compound & space group & system & lab value & functional & calculated direct gap E$_g$,dir [eV] \\
\hline
BAs & Fmm2, No. 42 & - & BAs (zinc blende, F-43m): smallest direct gap 4.12 eV (300 K, spectroscopic ellipsometry) & HSE06 & 1.042 \\
BaMg2Sb2 & P-3m1 & at 4.5 GPa & - & GW (G0W0 from PBE) & 2.076 \\
SnSSe & P2/m, No. 10 & ultrathin sheet, 3 layers & - & PBE+D3(BJ) & 0.959 \\
K$_2$S & Fm$\bar{3}$m, No. 225 & at 3 GPa & - & HSE06@PBE & 4.074 \\
BN & P$\bar{6}$m2, No. 187 & at 6 GPa & BN (hexagonal (h-BN), P63/mmc): smallest direct gap 6.45 eV (film, doped, 300 K, photocurrent excitation spectroscopy) & GW (G0W0 from PBE) & 5.849 \\
AsSbCl3I3 & P3 & sheet, 1 layer & - & HSE06 & 3.789 \\
AlB2P2As & Imm2 & - & - & HSE06@PBE & 1.040 \\
zinc-blende BP & F-43m & +3% biaxial strain in the (001) plane & BP (F-43m): smallest direct gap 4.25 eV (film, photo- and electroreflectance) & PBEsol & 2.893 \\
NaCl-type NaH & - & at 12 GPa & - & r2SCAN & 5.904 \\
GaP & - & at 0.5 GPa & GaP (F-43m) at ambient pressure: smallest direct gap 2.78 eV (E0 end point of the alloy series) & GW (G0W0 from PBEsol) & 2.787 \\
HgF2 & Fm-3m & - & - & HSE06 & 2.876 \\
GaInN$_2$ & R$\bar{3}$m, No. 166 & -3% biaxial strain in the (0001) plane & In0.5Ga0.5N (alloy, wurtzite, P63mc): band gap 1.75 eV (film, 295 K, optical absorption) & HSE06@PBE & 1.984 \\